[DFT (r2SCAN)] TiC (space group P63/mmc): V/N = 10.4 Å^3/atom [lab value: TiC (Fm-3m): volume 10.13 Å³/atom (diffraction)]